Calculated properties

Compound & Space group & System & Method & Cell volume per atom [A^3/atom] & experimental value \\
\hline
CoB & Pnma & - & r2SCAN & 7.5 & volume = 7.86 Å³/atom (diffraction) \\
NbMn3Ru5 & R3 & - & r2SCAN & 14.2 & - \\
spinel CuZr$_2$S$_4$ & - & - & r2SCAN+rVV10 & 19.9 & - \\
CrC & Fm$\bar{3}$m & -2% isotropic strain within the (001) plane & AM05 & 7.9 & - \\